compound; space group; case; observed; method; remark; volume [Å³/atom]
KNaBeGeCl6; R3; +2% biaxial strain in the (0001) plane; -; PET-OMat-S+D3(BJ) (machine-learned potential); -; 28
triclinic C₁₈H₁₂ClN₃O₃; #2; -; volume = 10.51 Å³/atom (293 K, diffraction); r2SCAN+D3(BJ); doubtful: the cell isn't fully relaxed; 10
orthorhombic NbV₂O₆; #29; -; -; r2SCAN+U; -; 11
monoclinic LaLuNSeF; #12; -; -; PET-MAD-S 1.6 (machine-learned potential); -; 20
orthorhombic Ni₅RuRh₆; #65; -; -; r2SCAN; -; 13
monoclinic CuZnScSe₃; #8; -; -; PET-OMat-S+D3(BJ) (machine-learned potential); -; 23
Ag3Cd3In; Ama2; -; -; PBEsol; -; 19
monoclinic Ba₂La₂O₅; #14; -; -; PET-OMat-S (machine-learned potential); -; 19